r2SCAN+U gives orthorhombic CrYO3 a frequency-pressure slope of the highest phonon mode of 5.2 cm-1/GPa, a −d ln ω_max/d ln V of 1.53, a lowest mode Grüneisen constant from 50 cm-1 upwards of 0.44 and an incompressibility of 206 GPa. Experimentally, it has a bulk modulus of 208 GPa (GdFeO3-type perovskite, isothermal, from high-pressure compression).

r2SCAN+rVV10 predicts that zinc-blende InAs has a frequency-pressure slope of the highest phonon mode of 4.7 cm-1/GPa, a −d ln ω_max/d ln V of 1.32, a lowest mode Grüneisen constant from 50 cm-1 upwards of 1.32 and an incompressibility of 60 GPa. As measured, it has a bulk modulus of 60 GPa (zincblende).

r²SCAN predicts that LaTaO4 (Cmc21) has a frequency-pressure slope of the highest phonon mode of 2.3 cm-1/GPa, a −d ln ω_max/d ln V of 0.36, a lowest mode Grüneisen constant from 50 cm-1 upwards of -0.32 and an incompressibility of 127 GPa.

r²SCAN predicts that NiSi (Pmmn) has a frequency-pressure slope of the highest phonon mode of 3.1 cm-1/GPa, a −d ln ω_max/d ln V of 1.31, a lowest mode Grüneisen constant from 50 cm-1 upwards of 1.03 and an incompressibility of 173 GPa. In experiments on it, the bulk modulus is 162 GPa (powder, 300 K, diamond anvil cell XRD to 44 GPa).

r2SCAN+rVV10 gives V2O5 (#62) a frequency-pressure slope of the highest phonon mode of 1.5 cm-1/GPa, a −d ln ω_max/d ln V of 0.06, a lowest mode Grüneisen constant from 50 cm-1 upwards of -1.2 and an incompressibility of 43 GPa. Measurements on V2O5 (Pmmn) find a bulk modulus of 50 GPa.

r2SCAN+rVV10 gives As4Se2S3 (#15) a frequency-pressure slope of the highest phonon mode of -0.3 cm-1/GPa, a −d ln ω_max/d ln V of -0.02, a lowest mode Grüneisen constant from 50 cm-1 upwards of -0.1 and an incompressibility of 19 GPa.

r²SCAN predicts that Bi2Si2O7 (#12) has a frequency-pressure slope of the highest phonon mode of 0.9 cm-1/GPa, a −d ln ω_max/d ln V of 0.09, a lowest mode Grüneisen constant from 50 cm-1 upwards of -3.2 and an incompressibility of 96 GPa.

r²SCAN predicts that ScInB2O6 (#148) has a frequency-pressure slope of the highest phonon mode of 4.9 cm-1/GPa, a −d ln ω_max/d ln V of 0.67, a lowest mode Grüneisen constant from 50 cm-1 upwards of -0.51 and an incompressibility of 168 GPa.